Q: What does r2SCAN give for cubic TiVFe2 (space group Fm-3m, no. 225)?
A: The average volume per atom is 13 Å³/atom.

Q: What does r2SCAN give for ScCu2GaO4 (space group P-3m1) (at 12 GPa)?
A: The average volume per atom is 11 Å³/atom.

Task: estimate the HSE06 result for tetragonal AlB3N4 (space group P-4m2, no. 115).
Answer: average volume per atom 7 Å³/atom

Q: What does r2SCAN+U give for triclinic Li8Ti4O11 (space group P1, no. 1)?
A: The average volume per atom is 9 Å³/atom.

Task: estimate the HSE06 result for cubic RhBiSe (space group P2_13, no. 198) (at p = 1.5 GPa).
Answer: average volume per atom 21 Å³/atom

Q: What does r2SCAN give for ScIn2S4 (space group Imma)?
A: The average volume per atom is 23 Å³/atom.

When AlBr3 (P21/c) is measured, the volume is 33.86 Å³/atom (diffraction).
Task: estimate the r2SCAN+rVV10 result for monoclinic AlBr3 (space group P2_1/c, no. 14).
Answer: average volume per atom 32 Å³/atom

In the lab, CaSiO3 (P-1) shows a volume of 13.36 Å³/atom (diffraction).
Task: estimate the AFQMC result for cubic CaSiO3 perovskite.
Answer: average volume per atom 9 Å³/atom